When VMo3 (space group Fm-3m) is calculated with phonons alone in r²SCAN, at 300 K, the electronic mean free path ℓ at T = 300 K from r²SCAN, with any spin–orbit coupling correction included is 16.2 nm and the phonon-limited electrical resistivity at 300 K (r2SCAN, including any spin-orbit correction) is 4.89 μΩ·cm.
We ran phonons alone in r²SCAN, at 300 K on Sc3InN2 (space group P63/mmc) and found that its electronic mean free path ℓ at T = 300 K from r²SCAN, with any spin–orbit coupling correction included is 9.6 nm and its phonon-limited electrical resistivity at 300 K (r2SCAN, including any spin-orbit correction) is 17.75 μΩ·cm.
We ran phonons alone in r²SCAN, at 300 K on Zr3AlN (space group Cmcm, no. 63) and found that its electronic mean free path ℓ at T = 300 K from r²SCAN, with any spin–orbit coupling correction included is 5.1 nm and its phonon-limited electrical resistivity at 300 K (r2SCAN, including any spin-orbit correction) is 31.80 μΩ·cm.
We ran phonons alone in r²SCAN, at 300 K on rock salt ZrAs and found that its electronic mean free path ℓ at T = 300 K from r²SCAN, with any spin–orbit coupling correction included is 2.7 nm and its phonon-limited electrical resistivity at 300 K is 41.07 μΩ·cm. Experiment gives ZrAs (P63/mmc) a resistivity of 393 μΩ cm (powder, 300 K, four-lead).
We ran the Boltzmann equation for a metal (on r²SCAN's electron-phonon coupling, with PBEsol's spin-orbit correction) on CuGeAsTe (space group R3m) and found that its electronic mean free path ℓ at T = 300 K from r²SCAN, with any spin–orbit coupling correction included is 8.4 nm, its phonon-limited electrical resistivity at 300 K is 55.04 μΩ·cm, its ρ(300 K) for 8 nm × 8 nm wire (r2SCAN, SOC-corrected where applicable) is 94.0 μΩ·cm, its electron transport relaxation time τtr at 300 K (Drude model, r2SCAN, incl. any SOC correction) is 15.4 fs, its resistivity anisotropy ρ_max/ρ_min (r2SCAN, with any spin-orbit correction) is 1.49 and its phonon-limited resistivity at 300 K along the most conductive direction (r2SCAN, with any spin-orbit correction) is 48.97 μΩ·cm.